Q: What does DFT-r2SCAN give for the cubic O6Pb2ScTa(110) surface in Fm-3m (terminated by half a layer of O, with Pb2ScTaO2 beneath, from the bulk band edges)?
A: The surface ionization potential (IP) is 6.11 eV.

Q: What does DFT-r2SCAN give for the rhombohedral CdO3Sn(01-12) surface (O-terminated, with O and Cd beneath, from the bulk band edges)?
A: The surface ionization potential (IP) is 6.81 eV.

Task: estimate the r2SCAN+rVV10 result for the Cd14Te16Ti(103) surface in P-42m.
Answer: surface ionization potential (IP) 5.07 eV

Task: estimate the DFT-r2SCAN result for the orthorhombic Gd2O5Ti(101) surface (O-terminated, with Ti beneath, from the bulk band edges).
Answer: surface ionization potential (IP) 6.38 eV

Task: estimate the r2SCAN+rVV10 result for the F7PSi(11-20) surface in R3m.
Answer: surface ionization potential (IP) 8.16 eV

Q: What does SOGGA give for the O4TiW(100) surface in P21212 (4.6 Å slab)?
A: The surface ionization potential (IP) is 5.39 eV.

Task: estimate the MS-PBEl result for the CdPb5S6(10-10) surface in P-3m1 (3.6 Å slab).
Answer: surface ionization potential (IP) 4.51 eV

Task: estimate the rev-vdW-DF2 result for a 2D sheet of GeSSe in P21/c (2L).
Answer: surface ionization potential (IP) 6.07 eV

Q: What does DFT-HSE06 give for the AlCu2InTe4(101) surface in I-4 (Cu-terminated, with Te and Cu beneath, from the bulk band edges)?
A: The surface ionization potential (IP) is 5.26 eV.

Q: What does PBEsol+D3(BJ) give for the AgHS(110) surface in Ama2 (10.8 Å slab)?
A: The surface ionization potential (IP) is 5.32 eV.

Q: What does DFT-HSE06 give for the (10-11) surface of Ba5V3O12F in P63/m (ending in half a plane of O over Ba, half a plane of O and O, from the bulk band edges)?
A: The surface ionization potential (IP) is 6.67 eV.

Task: estimate the DFT-HSE06 result for the BaCuP3Si2(010) surface in P21/m (BaCuP-terminated, with SiP beneath, from the bulk band edges).
Answer: surface ionization potential (IP) 3.91 eV

Task: estimate the DFT-HSE06 result for the (110) surface of LaTaO4 in C2/c (ending in LaO over O, from the bulk band edges).
Answer: surface ionization potential (IP) 5.78 eV

Q: What does DFT-r2SCAN give for the AsPSiZn(001) surface in Cc (terminated by half a layer of AsP, with ZnSi beneath, from the bulk band edges)?
A: The surface ionization potential (IP) is 5.62 eV.

Q: What does DFT-HSE06 give for the HfO6Si2(110) surface in C2/c (O-terminated, with HfO beneath, from the bulk band edges)?
A: The surface ionization potential (IP) is 8.25 eV.

Q: What does DFT-r2SCAN give for the CdCu2S2SiTe2(100) surface in C2 (terminated by half a layer of Cu, with Te beneath, from the bulk band edges)?
A: The surface ionization potential (IP) is 4.65 eV.

Q: What does r2SCAN+rVV10 give for the In2STe2(130) surface in Imm2 (In-terminated, with Te beneath, from the bulk band edges)?
A: The surface ionization potential (IP) is 6.31 eV.

Q: What does r2SCAN+U give for the Ca2O4V(201) surface in Pbam (Ca-terminated, with O beneath, from the bulk band edges)?
A: The surface ionization potential (IP) is 3.38 eV.

Q: What does DFT-r2SCAN give for the O6Sn2Ti(100) surface in P42/mnm (terminated by 3 O, with TiSn2 beneath, from the bulk band edges)?
A: The surface ionization potential (IP) is 8.06 eV.

Task: estimate the DFT-r2SCAN result for the BaBi3IO4Te(010) surface in Pmn21.
Answer: surface ionization potential (IP) 5.40 eV

Q: What does DFT-HSE06 give for the O5TaV(101) surface in Pnma (O-terminated, with 2 O and V beneath, from the bulk band edges)?
A: The surface ionization potential (IP) is 10.33 eV.

Task: estimate the DFT-r2SCAN result for the BeCd2O3(110) surface in Cmc21 (CdBeO-terminated, with O beneath, from the bulk band edges).
Answer: surface ionization potential (IP) 5.82 eV

Q: What does DFT-r2SCAN give for the (100) surface of NdPaC2 in I41/amd (remark: 4f levels left out)?
A: The surface ionization potential (IP) is 2.83 eV.

Task: estimate the DFT-HSE06 result for the Bi2O9S2(010) surface in P-1 (O-terminated, with half a layer of O, half a layer of O and Bi beneath, from the bulk band edges).
Answer: surface ionization potential (IP) 9.09 eV

Task: estimate the DFT-r2SCAN result for the LaN2OTa(110) surface in Fmmm.
Answer: surface ionization potential (IP) 4.82 eV

Q: What does DFT-r2SCAN give for the CrCuSe2(10-14) surface in R3m (terminated by half a layer of Cu, with Se beneath, from the bulk band edges)?
A: The surface ionization potential (IP) is 5.20 eV.

Task: estimate the DFT-r2SCAN result for the Cu2SSiTe3Zn(010) surface in Cm (Te-terminated, with Cu beneath, from the bulk band edges).
Answer: surface ionization potential (IP) 4.99 eV

Task: estimate the r2SCAN+U result for the (010) surface of MnMoO4 in P-1.
Answer: surface ionization potential (IP) 5.93 eV

Q: What does DFT-HSE06 give for the BaBiO6Rh(11-20) surface in P312 (8.1 Å slab)?
A: The surface ionization potential (IP) is 6.48 eV.

Task: estimate the r2SCAN+U result for the F3FeNa(011) surface in Cmcm (F-terminated, with F and F beneath, from the bulk band edges).
Answer: surface ionization potential (IP) 5.87 eV

Q: What does DFT-r2SCAN give for the La3LiSnTe3(001) surface in P21/m?
A: The surface ionization potential (IP) is 3.94 eV.

In the lab, CCuNS (P63mc) shows a surface ionisation energy of 5.67 eV (film, UPS).
Q: What does DFT-r2SCAN give for the CCuNS(11-20) surface in P63mc (CCuNS-terminated, with CCuNS beneath, from the bulk band edges)?
A: The surface ionization potential (IP) is 4.89 eV.